DFT results

Task: estimate the HSE06+D3(BJ) result for monoclinic SeO3 (space group P21/c).
Answer: lowest optical phonon at the zone centre (negative if imaginary) 41.11 cm⁻¹

Q: What does r2SCAN+D3(BJ) give for monoclinic C4H3BrN2 (space group P21/c) (under 4 GPa)?
A: The lowest optical phonon at the zone centre (negative if imaginary) is 36.64 cm⁻¹.

Task: estimate the PBEsol result for monoclinic In4Al2NSbAs4 (space group Pm) ([100] axis strained uniaxially by +1%).
Answer: lowest optical phonon at the zone centre (negative if imaginary) 33.21 cm⁻¹

Task: estimate the r2SCAN+D3(BJ) result for Ge2SSe3 (space group Cm) (-1.2% biaxial strain in the (001) plane).
Answer: lowest optical phonon at the zone centre (negative if imaginary) 56.83 cm⁻¹

Task: estimate the PET-OMat-S (machine-learned potential) result for rutile-type ZrO2 (under 2 GPa).
Answer: lowest optical phonon at the zone centre (negative if imaginary) 58.77 cm⁻¹, mean lattice thermal conductivity at 300 K 14.67 W/(m K), lattice thermal conductivity across the c axis at 300 K 12.88 W/(m K), lattice thermal conductivity along the c axis at 300 K 18.25 W/(m K) and mean lattice thermal conductivity at 300 K with a single isotope of each element 14.85 W/(m K)
Measurements on ZrO2 (phase not stated) at ambient pressure find a thermal conductivity of 2 W/(m K) (ceramic, stabilised), a thermal conductivity of 2.1 W/(m K) (ceramic, 298 K) and a thermal conductivity of 2 W/(m K) (typical value).

Task: estimate the HSE06 result for half-Heusler ZrIrSb.
Answer: lowest optical phonon at the zone centre (negative if imaginary) 176.1 cm⁻¹

Task: estimate the PET-OMat-S (machine-learned potential) result for hexagonal MnAl5 (space group P-62m) (+1.5% (0001) biaxial strain, out-of-plane dimension fixed).
Answer: lowest optical phonon at the zone centre (negative if imaginary) 134.9 cm⁻¹

Q: What does PBEsol give for V2Sn (space group I4/mmm) (+2% biaxial strain in the (100) plane, other dimensions held)?
A: The lowest optical phonon at the zone centre (negative if imaginary) is 162.1 cm⁻¹.

Task: estimate the PET-OMat-S (machine-learned potential) result for tetragonal Mo4Ag (space group I4/m).
Answer: lowest optical phonon at the zone centre (negative if imaginary) 127.1 cm⁻¹

Q: What does r2SCAN give for trigonal Ga2Al2N3P (space group P3m1)?
A: The lowest optical phonon at the zone centre (negative if imaginary) is 79.28 cm⁻¹.

Task: estimate the r2SCAN result for tetragonal Cd4SSe2Te (space group P-4m2).
Answer: lowest optical phonon at the zone centre (negative if imaginary) 32.45 cm⁻¹, mean lattice thermal conductivity at 300 K 4.294 W/(m K), lattice thermal conductivity across the c axis at 300 K 4.606 W/(m K), lattice thermal conductivity along the c axis at 300 K 3.669 W/(m K) and mean lattice thermal conductivity at 300 K with a single isotope of each element 4.355 W/(m K)

Q: What does PET-OMat-S+D3(BJ) (machine-learned potential) give for monoclinic Sb4Te4I3Cl (space group Cm)?
A: The lowest optical phonon at the zone centre (negative if imaginary) is 23.94 cm⁻¹.

Q: What does HSE06 give for trigonal AuSnBi (space group P3m1)?
A: The lowest optical phonon at the zone centre (negative if imaginary) is 79.33 cm⁻¹.

Task: estimate the PBEsol result for HfZrRu2Sb2 (space group P-4m2) (+2.4% uniaxial strain along [110], other dimensions held).
Answer: lowest optical phonon at the zone centre (negative if imaginary) 86.66 cm⁻¹

Q: What does r2SCAN give for monoclinic Cs2OsO2F4 (space group C2/m) ([001] axis strained uniaxially by +1.2%)?
A: The lowest optical phonon at the zone centre (negative if imaginary) is 55.79 cm⁻¹, the mean electronic relative permittivity is 2.600 and the long-wavelength refractive index (mean over directions) is 1.612.

Q: What does r2SCAN give for rhombohedral SrSb2SnO6 (space group R3) ([0001] axis strained uniaxially by +4.5%) (remark: doubtful)?
A: The lowest optical phonon at the zone centre (negative if imaginary) is 59.16 cm⁻¹, the mean electronic relative permittivity is 3.458, the long-wavelength refractive index (mean over directions) is 1.860 and the birefringence (extraordinary less ordinary index) is -0.029.

Task: estimate the PBEsol result for cubic CoCu4In (space group F-43m) (remark: not the ground state).
Answer: lowest optical phonon at the zone centre (negative if imaginary) 59.45 cm⁻¹

Task: estimate the AM05 result for antiperovskite Sr3PbO (under biaxial strain of -1% in the (110) plane).
Answer: lowest optical phonon at the zone centre (negative if imaginary) 70.05 cm⁻¹

Task: estimate the PET-OMat-S (machine-learned potential) result for tetragonal Nb4Ga4BiSb3 (space group I4mm).
Answer: lowest optical phonon at the zone centre (negative if imaginary) 62.14 cm⁻¹

Q: What does vdW-DF3-opt2 give for hexagonal TiTe2 (space group P63/mmc)?
A: The lowest optical phonon at the zone centre (negative if imaginary) is 26.11 cm⁻¹.

Q: What does r2SCAN give for orthorhombic YAlO3 (space group Imma)?
A: The lowest optical phonon at the zone centre (negative if imaginary) is 102.8 cm⁻¹, the mean electronic relative permittivity is 3.935 and the long-wavelength refractive index (mean over directions) is 1.984.
Experimentally, YAlO3 (Pnma) has a refractive index of 1.97 (mean index). Experimentally, YAlO3 (orthorhombic distorted perovskite (Pbnm), Pnma) has an electronic permittivity of 3.625 (single crystal, along b, 300 K, spectroscopic ellipsometry).

Q: What does Hartree-Fock+SOC give for chalcopyrite MgGeP2 (under 1.5 GPa)?
A: The lowest optical phonon at the zone centre (negative if imaginary) is 145.3 cm⁻¹.

Task: estimate the MACE-MPA-0 (machine-learned potential) result for Sr2Ga2Bi (space group Cmmm).
Answer: lowest optical phonon at the zone centre (negative if imaginary) 48.31 cm⁻¹

Q: What does PBEsol give for rhombohedral Al4C3 (shear strain of +2.25% between the [1-100] and [0001] directions)?
A: The lowest optical phonon at the zone centre (negative if imaginary) is 164.8 cm⁻¹, the mean electronic relative permittivity is 8.108 and the long-wavelength refractive index (mean over directions) is 2.847.
As measured, unstrained Al4C3 (R-3m) has a refractive index of 2.7 (at 589 nm, single value).

Q: What does r2SCAN give for tetragonal Hf3TiO8 (space group I-42m)?
A: The lowest optical phonon at the zone centre (negative if imaginary) is 63.79 cm⁻¹.

Q: What does BEEF-vdW give for tetragonal CsAgTe (space group P4/nmm)?
A: The lowest optical phonon at the zone centre (negative if imaginary) is 26.03 cm⁻¹.

Q: What does r2SCAN give for rhombohedral NiSn2 (space group R-3m) (keeping the AuSn2 lattice)?
A: The lowest optical phonon at the zone centre (negative if imaginary) is 36.71 cm⁻¹.

Task: estimate the HSE06 result for orthorhombic SnSi3 (space group Pmmn).
Answer: lowest optical phonon at the zone centre (negative if imaginary) 76.20 cm⁻¹

Q: What does MEAM (force field) give for orthorhombic Mn2Fe3 (space group Fmmm)?
A: The lowest optical phonon at the zone centre (negative if imaginary) is 59.33 cm⁻¹.

Task: estimate the HSE06 result for monoclinic Ca2Ti2SnSiO10 (space group C2).
Answer: lowest optical phonon at the zone centre (negative if imaginary) -177.8 cm⁻¹

Q: What does PBEsol give for hexagonal KCdSb (space group P63/mmc)?
A: The lowest optical phonon at the zone centre (negative if imaginary) is 27.24 cm⁻¹.

Q: What does MACE-MPA-0 (machine-learned potential) give for scheelite-type CaMoO4 (space group I41/a) (+0.5% biaxial strain in the (110) plane)?
A: The lowest optical phonon at the zone centre (negative if imaginary) is 104.6 cm⁻¹.